formula & space group & case & functional & result & experiment \\
\hline
Ga1 Ge1 Li3 O5 & Pna2₁, no. 33 & - & r²SCAN & theoretical least direct gap 4.14 eV & - \\
Rb4BeH6 & Cm & - & HSE06 & theoretical least direct gap 4.33 eV; theoretical band gap with spin-orbit coupling 4.19 eV & - \\
Br8 Tl2 Zn1 & C2/m, no. 12 & - & r2SCAN+rVV10 & theoretical least direct gap 1.53 eV; theoretical band gap with spin-orbit coupling 1.47 eV & - \\
S6 U1 Y3 & P2₁/m, no. 11 & - & HSE06 & theoretical least direct gap 0.25 eV & - \\
chernovite-(Y) (YAsO₄) & - & single point on the r2SCAN geometry & r2SCAN with spin-orbit coupling & theoretical least direct gap 4.87 eV & - \\
In3 S6 Sc1 & P2₁/m, no. 11 & - & HSE06 & theoretical least direct gap 2.30 eV; theoretical band gap with spin-orbit coupling 2.06 eV & - \\
Mn1 O14 P4 V1 & P1, no. 1 & - & HSE06 & theoretical least direct gap 1.86 eV & - \\
MgRuO4 & I41md & - & HSE06 & theoretical least direct gap 0.68 eV & - \\
F1 O2 V1 & Cc, no. 9 & - & HSE06 & theoretical least direct gap 2.94 eV & - \\
Ce1 Cl6 Sr1 Tl1 & P3̄1c, no. 163 & - & HSE06 & theoretical least direct gap 4.83 eV & - \\
In1 S1 & P3̄m1, no. 164 & - & HSE06 & theoretical least direct gap 1.54 eV; theoretical band gap with spin-orbit coupling 1.54 eV & In1 S1 (Pnnm): band gap 1.9 eV (single crystal, 300 K, optical measurements); In1 S1 (β, orthorhombic): smallest direct gap 2.58 eV \\
C15H13ClNO2PSe & P-1 & - & HSE06 & theoretical least direct gap 3.83 eV; theoretical band gap with spin-orbit coupling 3.80 eV & - \\
ordered Na₀.₅Li₀.₅LuN₄O₁₂ & P1, no. 1 & - & HSE06 & theoretical least direct gap 5.19 eV; density 3.16 g/cm³; energy above competing phases -5 meV/atom & - \\
scheelite-type NaLaW₂O₈ & I4̄, no. 82 & - & r²SCAN & theoretical least direct gap 4.69 eV; theoretical band gap with spin-orbit coupling 4.58 eV & NaLaW2O8 (I41/a): optical gap 4.07 eV (powder, UV absorption spectroscopy) \\
CaCO₃-IIIb & P1̄, no. 2 & - & HSE06 & theoretical least direct gap 7.16 eV; theoretical band gap with spin-orbit coupling 7.10 eV & - \\
Gd1 O8 Se2 Tl1 & P3̄m1, no. 164 & - & r²SCAN & theoretical least direct gap 4.77 eV; theoretical band gap with spin-orbit coupling 4.62 eV & - \\